At the r2SCAN+rVV10 level, amorphous silicon lanthanum oxide (La/(Si+La) = 0.23) (remark: a learned potential made the glass) shows a phonon entropy at 300 K of 2.00 k_B per atom and a zero-point vibrational energy (ZPVE) of 93.6 meV atom⁻¹.
At the PBEsol+DMFT at 600 K with a fixed double counting level, tetragonal Ti$_{2}$V$_{5}$Al in P4/mmm, tetragonal (double counting: fixed, bands: pbesol, kelvin: 600) shows a percentage of magnetic-ion-derived states at the poorer edge of the DMFT gap E$_{g}$, reported as 0 if E$_{g}$ is zero or set by a wide band of 0.00 % and an electronic heat capacity coefficient by DMFT of 40.8 mJ/(mol K²).
At the DFT-r2SCAN level, löllingite-type RuAs$_{2}$ shows a lattice vibrational entropy at 50 K of 3.6 J/(mol K), a lattice vibrational entropy at 100 K of 19.8 J/(mol K), a lattice vibrational entropy at 200 K of 55.2 J/(mol K), a lattice vibrational entropy at 298 K of 81.3 J/(mol K), a lattice vibrational entropy at 600 K of 131.1 J/(mol K) and a lattice vibrational entropy at 1000 K of 168.9 J/(mol K).
According to PBEsol+DMFT, B19 TiAu in Pmma, orthorhombic has an electronic specific-heat coefficient γ of 14.790 mJ/(mol K²).
At the PBEsol+DMFT level, hexagonal VNiAs in P$\bar{6}$2m, hexagonal shows an electronic specific-heat coefficient γ of 12.966 mJ/(mol K²).
At the DFT-r2SCAN level, tetragonal Zr$_{2}$TaNi in P4/mmm, tetragonal shows an energy above the ground-state hull of 129 meV atom⁻¹, an atomisation energy per atom of 6.10 eV per atom, a density of states at the Fermi level of 0.74 per eV per atom, a γ$_{band}$ of 7.00 mJ/(mol K²), a volumetric mass density of 9.51 g/cc and a formation enthalpy with spin-orbit coupling of -0.107 eV per atom.
According to DFT-r2SCAN, monoclinic Sc$_{6}$AsTe$_{3}$S$_{2}$ in C2/m, monoclinic has an energy above the ground-state hull of 51 meV atom⁻¹, an atomisation energy per atom of 4.95 eV per atom, a density of states at the Fermi level of 0.44 per eV per atom, a γ$_{band}$ of 12.5 mJ/(mol K²), a volumetric mass density of 5.01 g/cc and a formation enthalpy with spin-orbit coupling of -1.633 eV per atom.
At the r2SCAN+U level, triclinic SrMn$_{2}$(P$_{2}$O$_{7}$)$_{2}$ in P$\bar{1}$, triclinic shows an isochoric heat capacity C$_{V}$ at T = 50 K of 50 J/(mol K), an isochoric heat capacity C$_{V}$ at T = 100 K of 136 J/(mol K), an isochoric heat capacity C$_{V}$ at T = 200 K of 260 J/(mol K), an isochoric heat capacity C$_{V}$ at T = 298 K of 338 J/(mol K), an isochoric heat capacity C$_{V}$ at T = 600 K of 449 J/(mol K) and an isochoric heat capacity C$_{V}$ at T = 1000 K of 494 J/(mol K).
At the DFT-r2SCAN level, TaV2AuN in P4/mmm shows an energy above the ground-state hull of 20 meV atom⁻¹, an atomisation energy per atom of 5.80 eV per atom, a density of states at the Fermi level of 0.53 per eV per atom, a γ$_{band}$ of 6.20 mJ/(mol K²), a volumetric mass density of 11.98 g/cc and a formation enthalpy with spin-orbit coupling of -0.722 eV per atom.
According to r2SCAN+U+rVV10, triclinic WCl$_{3}$ in P1, triclinic has a lattice vibrational entropy at 50 K of 16.8 J/(mol K), a lattice vibrational entropy at 100 K of 44.8 J/(mol K), a lattice vibrational entropy at 200 K of 93.6 J/(mol K), a lattice vibrational entropy at 298 K of 128.4 J/(mol K), a lattice vibrational entropy at 600 K of 194.8 J/(mol K) and a lattice vibrational entropy at 1000 K of 244.8 J/(mol K).
In experiments on ScPdGe (P-62m), the Sommerfeld coefficient is 6.39 mJ/(mol K²) (from 1 to 5 K, from the heat capacity, on a polycrystal). According to DFT-r2SCAN, hexagonal ScPdGe in P$\bar{6}$2m, hexagonal has an energy above the ground-state hull of 0.0 meV atom⁻¹, an atomisation energy per atom of 4.98 eV per atom, a density of states at the Fermi level of 0.59 per eV per atom, a γ$_{band}$ of 4.14 mJ/(mol K²) and a volumetric mass density of 7.25 g/cc.
According to DFT-r2SCAN, orthorhombic La$_{11}$Rh$_{4}$In$_{9}$ in Cmmm, orthorhombic has an energy above the ground-state hull of 0.0 meV atom⁻¹, an atomisation energy per atom of 4.36 eV per atom, a density of states at the Fermi level of 0.70 per eV per atom, a γ$_{band}$ of 39.8 mJ/(mol K²) and a volumetric mass density of 7.39 g/cc.
At the PBEsol+DMFT level, tetragonal NbCo$_{4}$Al$_{3}$ in I4/mmm, tetragonal (biaxially strained by +2% in the (001) plane) shows an electronic specific-heat coefficient γ of 37.400 mJ/(mol K²).
At the PBEsol+DMFT level, monoclinic CrP$_{4}$ in C2/c, monoclinic shows an electronic specific-heat coefficient γ of 4.430 mJ/(mol K²).
At the DFT-r2SCAN level, tetragonal Ag$_{3}$GeS$_{4}$ in I$\bar{4}$2m, tetragonal shows an energy above the ground-state hull of 32 meV atom⁻¹, an atomisation energy per atom of 3.26 eV per atom, a density of states at the Fermi level of 0.95 per eV per atom, a γ$_{band}$ of 17.92 mJ/(mol K²) and a volumetric mass density of 4.87 g/cc.
According to DFT-r2SCAN, monoclinic AuPu(PO$_{4}$)$_{2}$ in C2/m, monoclinic has an energy above the ground-state hull of 99 meV atom⁻¹, an atomisation energy per atom of 5.23 eV per atom, a density of states at the Fermi level of 0.15 per eV per atom, a γ$_{band}$ of 4.3 mJ/(mol K²), a volumetric mass density of 5.04 g/cc and a formation enthalpy with spin-orbit coupling of -2.232 eV per atom.
Experiment gives AgGaS2 (I-42d) a heat capacity of 97.6 J/(mol K) (292 K). According to DFT-r2SCAN, AgGaS2 in Pna21 has an isochoric heat capacity C$_{V}$ at T = 50 K of 32.0 J/(mol K), an isochoric heat capacity C$_{V}$ at T = 100 K of 56.4 J/(mol K), an isochoric heat capacity C$_{V}$ at T = 200 K of 82.0 J/(mol K), an isochoric heat capacity C$_{V}$ at T = 298 K of 90.8 J/(mol K), an isochoric heat capacity C$_{V}$ at T = 600 K of 97.2 J/(mol K) and an isochoric heat capacity C$_{V}$ at T = 1000 K of 98.8 J/(mol K).
According to PBEsol+DMFT, tetragonal CaNiGa$_{6}$ in P4/mmm, tetragonal has an electronic specific-heat coefficient γ of 5.024 mJ/(mol K²).
According to DFT-r2SCAN, orthorhombic CaAgSb in Pnma, orthorhombic has a lattice vibrational entropy at 50 K of 22.5 J/(mol K), a lattice vibrational entropy at 100 K of 55.8 J/(mol K), a lattice vibrational entropy at 200 K of 101.1 J/(mol K), a lattice vibrational entropy at 298 K of 129.6 J/(mol K), a lattice vibrational entropy at 600 K of 181.2 J/(mol K) and a lattice vibrational entropy at 1000 K of 219.3 J/(mol K).
According to DFT-r2SCAN, hexagonal YRh$_{2}$Ir$_{3}$ in P6/mmm, hexagonal has an energy above the ground-state hull of 87 meV atom⁻¹, an atomisation energy per atom of 6.43 eV per atom, a density of states at the Fermi level of 1.06 per eV per atom, a γ$_{band}$ of 15.00 mJ/(mol K²), a volumetric mass density of 14.24 g/cc and a formation enthalpy with spin-orbit coupling of -0.389 eV per atom.
According to DFT-r2SCAN, orthorhombic NiRu$_{5}$Ga$_{6}$ in Immm, orthorhombic has an energy above the ground-state hull of 5 meV atom⁻¹, an atomisation energy per atom of 4.79 eV per atom, a density of states at the Fermi level of 0.49 per eV per atom, a γ$_{band}$ of 13.8 mJ/(mol K²) and a volumetric mass density of 10.24 g/cc.
At the DFT-r2SCAN level, monoclinic La$_{3}$CoRh in P2$_{1}$/m, monoclinic shows an energy above the ground-state hull of 90 meV atom⁻¹, an atomisation energy per atom of 4.70 eV per atom, a density of states at the Fermi level of 0.80 per eV per atom, a γ$_{band}$ of 9.45 mJ/(mol K²) and a volumetric mass density of 6.77 g/cc.
At the PET-OMAD-S (machine-learned potential) level, trigonal CaMg$_{2}$SbAs in P3m1, trigonal shows a min. optical phonon freq. at Γ (imag. as negative) of 93.54 1/cm, a direction-averaged CLTE at 300 K of 15.67 ppm/K, an in-plane (⊥ c) coefficient of linear thermal expansion at 300 K of 14.15 ppm/K, an α$_{c}$ at 300 K of 18.71 ppm/K, a Grüneisen parameter at 300 K of 1.355 and a heat capacity C$_{p}$ at 300 K of 119.60 J/(mol K).
At the DFT-r2SCAN level, tetragonal Sr$_{2}$Pt$_{4}$Si$_{3}$Sb in P$\bar{4}$m2, tetragonal shows an energy above the ground-state hull of 79 meV atom⁻¹, an atomisation energy per atom of 5.18 eV per atom, a density of states at the Fermi level of 0.40 per eV per atom, a γ$_{band}$ of 9.5 mJ/(mol K²), a volumetric mass density of 9.87 g/cc and a formation enthalpy with spin-orbit coupling of -0.879 eV per atom.